Within r2SCAN+U, K$_2$Mn(SO$_4$)$_2$·2H$_2$O (P$\bar{1}$, triclinic) is found to have a mean phonon frequency ⟨ω⟩ for K atoms of 124 cm⁻¹, a mean phonon frequency ⟨ω⟩ for Mn atoms of 180 cm⁻¹, a mean phonon frequency ⟨ω⟩ for H atoms of 1698 cm⁻¹, a mean phonon frequency ⟨ω⟩ for S atoms of 677 cm⁻¹ and a mean phonon frequency ⟨ω⟩ for O atoms of 474 cm⁻¹.

Within HSE06 + SOC, electrons as charge carriers in Ca5 S6 Sr1 (C2/m, monoclinic) is found to have a maximum S²σ/τ at room temperature of 11 ×10¹⁰ W/(m K² s), a maximum S²σ/τ at 600 K of 29 ×10¹⁰ W/(m K² s) and a maximum S²σ/τ at 900 K of 50 ×10¹⁰ W/(m K² s).

Ba1 Ni1 Sc1 Se3 (P$\bar{1}$, triclinic) was studied in r2SCAN+rVV10, where its effective hole mass 8° away from the [11$\bar{1}$] direction equals 0.51 m_0, its hole effective mass at 13 degrees from the crystallographic a direction equals 2.1 m_0 and its effective hole mass 3° away from the [011] direction equals 27 m_0.

hexagonal gallium nitride (-1% biaxial strain in the (10-10) plane) was studied in Tersoff (force field), where its volume per atom equals 11.2 Å³ per atom. Experiment gives unstrained GaN (P63mc) a volume of 11.52 Å³/atom (diffraction).

Electrons as charge carriers in Ca2 Cd1 P2 (Cmc2$_1$, orthorhombic) was studied in HSE06 + SOC, where its thermopower at 600 K for a doping level of 1e+18 cm⁻³ equals -588 μV K⁻¹, its thermopower at 600 K for a doping level of 1e+19 cm⁻³ equals -392 μV K⁻¹, its thermopower at 600 K for a doping level of 1e+20 cm⁻³ equals -210 μV K⁻¹ and its thermopower at 600 K for a doping level of 1e+21 cm⁻³ equals -79 μV K⁻¹.

The 121Sb Mössbauer spectrum of příbramite (CuSbSe2) (Pnma) was studied in r2SCAN+rVV10, where its Sb Mössbauer isomer shift with respect to InSb equals -5.21 mm/s, its signed quadrupole coupling constant (QCC) of Sb equals 8.94 mm/s, its main component V$_{zz}$ of the EFG tensor at Sb equals -20.4 ×10²¹ V/m² and its electric field gradient asymmetry η at the antimony nucleus equals 0.13.

Sr3GeCl2 (Immm) was studied in r2SCAN+rVV10, where its absolute value of eQV_zz/h at the chlorine nucleus equals 2.40 MHz and its highest zero-field quadrupole resonance frequency of the Cl nuclei equals 1.23 MHz.

MgY2Rh2 (Immm) (at 3 GPa) was studied in HSE06, where its lowest zone-center optical phonon frequency (negative if imaginary) equals 104.4 cm⁻¹.

Cu2MgIn2S5 (Cm) was studied in r2SCAN + SOC (remark: The undoped crystal's own electrons and holes change the coefficient by 10 μV/K or more up to 10¹⁹ per cm³ at 600 K and up to 10¹⁹ at 900 K, and the second set's often at heavier doping and lower temperature too. Those values, of which some even have their sign reversed, hang on the gap, and on giving electrons and holes the same relaxation time. r2SCAN usually makes a gap too narrow), where its relaxation-time-normalized electrical conductivity of the undoped crystal at room temperature equals 0.00077 ×10¹⁸ per Ω m s, its relaxation-time-normalized electrical conductivity of the undoped crystal at 600 K equals 0.096 ×10¹⁸ per Ω m s and its relaxation-time-normalized electrical conductivity of the undoped crystal at 900 K equals 0.58 ×10¹⁸ per Ω m s.

alpha-NdIr$_2$Si$_2$ was studied in r2SCAN (remark: metallic, and in good metals electrons carry most of the heat), where its ratio of bulk to shear moduli (K/G) equals 1.51, its P-wave velocity V$_P$ equals 5.31 km s⁻¹, its S-wave velocity V$_S$ equals 3.15 km s⁻¹, its Debye sound velocity v$_D$ equals 3.49 km s⁻¹, its Debye characteristic temperature equals 403 K and its minimum lattice contribution to the thermal conductivity equals 0.97 W m-1 K-1.

Within r2SCAN+rVV10 shifted to the HSE06 gap, K1 Po2 Y1 (R$\bar{3}$m, rhombohedral) is found to have a refractive index n (λ → ∞) of 2.67, an ε$_∞$ of 7.13, a n at 589 nm of 3.16, a zero-frequency electronic birefringence Δn(0) of 0.205, an optical birefringence at 589 nm of 0.488 and a lowest photon energy with direct absorption coefficient α$_{dir}$ ≥ 1 μm⁻¹ of 2.48 eV.

Within r2SCAN+rVV10, F-43m InP(110) on Fd-3m Mg2GeO4(110) is found to have an interfacial work of separation of 1.65 J/m², a shortest nearest-neighbour distance across the interface of 2.13 Å and an interface dipole of -0.565 eV.

Mg5TeSe4 (I-4m2) was studied in r2SCAN+rVV10 and r2SCAN, where its strongest infrared line wavenumber equals 273 cm⁻¹, its intensity of the strongest infrared line equals 1308 km/mol, its summed IR intensity ΣI_IR equals 2792 km/mol and its wavenumber of the highest-lying longitudinal polar phonon equals 334 cm⁻¹.

Within r2SCAN+rVV10 with HSE06 band edges, SiGe(110) on top of InSb(110) is found to have a valence band discontinuity ΔE$_v$ (positive if higher in the film) of 0.43 eV and a conduction band discontinuity ΔE$_c$ (positive if higher in the film) of 1.35 eV.

Within r2SCAN, CaPt2O6 (P-31m) is found to have a Curie temp. of 244 K, a MFA critical temperature T$_c$ of 387 K, a Curie–Weiss temperature of 387 K and a total magnon bandwidth W$_{mag}$ of 390 meV.

Within r2SCAN, double perovskite La$_2$CuIrO$_6$ (P$\bar{1}$, triclinic) is found to have a formation energy per atom of -2.30 eV atom⁻¹.